formula, symmetry, system, functional, remark, result, lab value
Sr5Ag2N, Fmmm, -, r²SCAN+rVV10, -, VLT (10 nm film) 61 %; width of the hyperbolic region 0.00 eV; absorptive part ε_2 of the interband dielectric function averaged from 800 to 2500 nm 18, -
TiW5, Cmmm, -, DFT (r2SCAN), -, number of electrons in occupied 3d states per Ti atom 2.9; mean energy of the filled titanium 3d states measured from the Fermi level -1.73 eV; number of electrons in occupied 5d states per W atom 5.0; mean energy of the filled tungsten 5d states measured from the Fermi level -2.53 eV, -
Ca2SnF8, C2/m, on the lattice of Sr2SnF8, HSE06+BSE, -, binding energy of the lowest Q = 0 exciton 2.167 eV; photon energy of the first optically allowed exciton resonance 5.032 eV; index of refraction n at a wavelength of 589 nm accounting for electron-hole attraction 1.518, -
potassium tetrachlorostannate(II), Cc, -, hybrid DFT (HSE06), -, calculated bandgap energy 4.79 eV, -
gaudefroyite (Ca4Mn3O3(BO3)3(CO3)), -, -, r²SCAN+U, -, distance to the convex hull 0.0 meV per atom; mass per unit volume 3.52 g/cm³, "density 3.44 g/cm³ (gaudefroyite, calculated from cell, Mn-deficient composition, X-ray)"
Ti4MoRh3, P4/mmm, -, rSCAN, doubtful: it includes the strain energy of another functional's geometry, E_f -0.69 eV/atom, -
W2MoS6, Cm, +2.4% biaxial strain in the (001) plane, PET-OMat-S+D3(BJ) (machine-learned potential), -, softest optical mode frequency at q = 0 (negative if unstable) 109.5 cm⁻¹, -
Sr2SnSe4, P21/m, -, r²SCAN+rVV10, -, average Sr Bader charge 1.55 e; average Sn Bader charge 1.24 e; average Se Bader charge -1.08 e, -
film of hexagonal Sc5Si3(0001) on tetragonal barium trisulfide (101), -, -, r²SCAN+rVV10 with HSE06 band edges, this method failed a lab check: a barrier's change between two metals on one substrate, Φ_Bn 0.96 eV; Φ_Bp 1.49 eV, -
RbHoTe2, R-3m, -, hybrid DFT (HSE06), 4f levels left out, calculated direct gap E_g^dir 2.95 eV; calculated fundamental gap including spin–orbit effects 1.66 eV, -
Sc6FeBi2, P-62m, -, DFT (r2SCAN), -, net magnetization 0.09 μB/atom, -
AgScCr2O8, I-4m2, -, DFT (r2SCAN), -, band gap E_g neglecting spin-orbit coupling (r2SCAN) 0.82 eV, -
V3Mo2Rh, P4/mmm, -, DFT-PBEsol, -, softest optical mode frequency at q = 0 (negative if unstable) 85.94 cm⁻¹; ρ_ph(300 K) in the ab plane 27.99 uOhm cm; ρ_ph(300 K) along c 42.01 uOhm cm; electron-phonon coupling constant λ 0.582; mean free path of electrons at 300 K 5.316 nm, -
In4P2AsSb, P3m1, -1% biaxial strain in the (0001) plane, vdW-DF2, -, volume per atom 31.8 A^3/atom, -
SrAl4S7, Pmn2_1, at 600 K, DFT (r2SCAN), -, phonon frequency below which 50% of the heat is carried 89 cm⁻¹; phonon frequency below which 90% of the heat is carried 433 cm⁻¹, -
La(OH)2F, P2_1/m, -, DFT (r2SCAN), -, electron band mass 0.75 m_0, -
BaIn2Te4, I4/m, -, DFT (r2SCAN), -, band gap E_g neglecting spin-orbit coupling (r2SCAN) 1.24 eV, -
C7H3F2N, P2_1/m, -, r²SCAN+D3(BJ), -, volume per atom 11.3 A^3/atom, "volume 11.80 Å³/atom (172 K, diffraction)"
Cu3Au3Zn, P63/m, -, DFT (r2SCAN), -, mean Bader basin volume V_Bader of Cu 11.4 Å3; mean Bader basin volume V_Bader of Au 18.6 Å3; mean Bader basin volume V_Bader of Zn 11.1 Å3, -
full-Heusler Co2FeAl, -, "silicon substitutional on aluminum (Si_Al), 1 in 8", r²SCAN+rVV10, -, total spin magnetic moment of the cell 41.01 μ_B; largest atomic spin magnetic moment 2.971 μ_B, -
Na3Mn2TiSe6, C2/m, -, DFT (r2SCAN), -, Fermi-level DOS projected onto Mn 3d orbitals (per eV per Mn atom) 0.39; Fermi-level DOS projected onto Ti 3d orbitals (per eV per Ti atom) 0.37; Fermi-level DOS projected onto Se 4p orbitals (per eV per Se atom) 0.40, -
Pm-3m LaZn(110) on F-43m GaSb(110), -, -, r²SCAN+rVV10, -, shortest film–substrate distance 2.61 Å; interfacial dipole -1.02 eV, -
PaRhIn5, P4/mmm, -, DFT (r2SCAN), -, average Pa Bader charge 1.30 e; average Rh Bader charge -0.98 e; average In Bader charge -0.06 e, -
ThCoGa, P-62m, -, PBEsol+SOC, -, electrical resistivity along the a axis at 300 K 70 uOhm cm; electrical resistivity along the c axis at 300 K 34 uOhm cm, -
Al2NP, R3m, at 7.5 GPa, DFT-PBEsol, -, softest optical mode frequency at q = 0 (negative if unstable) 141.9 cm⁻¹, -
Hf2Si3, Pmmn, start: r²SCAN, G₀W₀@r²SCAN, -, inelastic lifetime τ of 2 eV electrons in the G0W0 approximation 15.9 fs; inelastic mean free path of electrons at 2 eV from one-shot GW 7.8 nm; quasihole lifetime at 2 eV from one-shot GW 16.5 fs; inelastic mean free path (IMFP) of 2 eV holes from G₀W₀ 6.6 nm; inelastic mean free path of electrons at 5 eV from one-shot GW 1.3 nm, -
AgPd4Te8, F-43m, -, r²SCAN+rVV10, -, absorptive part of the interband relative permittivity at 3 eV 9.2; absorptive part of the interband relative permittivity at 5 eV 3.8, -
YTiNO2, I2_12_12_1, -, DFT-PBEsol, -, softest optical mode frequency at q = 0 (negative if unstable) 34.15 cm⁻¹; average electronic part of the relative permittivity 8.120; long-wavelength index of refraction (isotropic average) 2.850, -
InGa2N2As, P3m1, at 10 GPa, DFT-PBEsol, -, volume per atom 14.9 A^3/atom, -
amorphous Si81Mg19 oxide, -, -, DFT (r2SCAN), a learned potential made the glass, zero-frequency dielectric constant 4.809, -
amorphous La50Hf36Bi14 oxide, -, -, r²SCAN+rVV10, a learned potential made the glass, electronic dielectric constant 4.39; zero-frequency dielectric constant 24.8, -
Mn5Sc3Ti4O16, P2/m, (011)-oriented surface, DFT (r2SCAN), -, E_vac − E_F 3.53 eV, -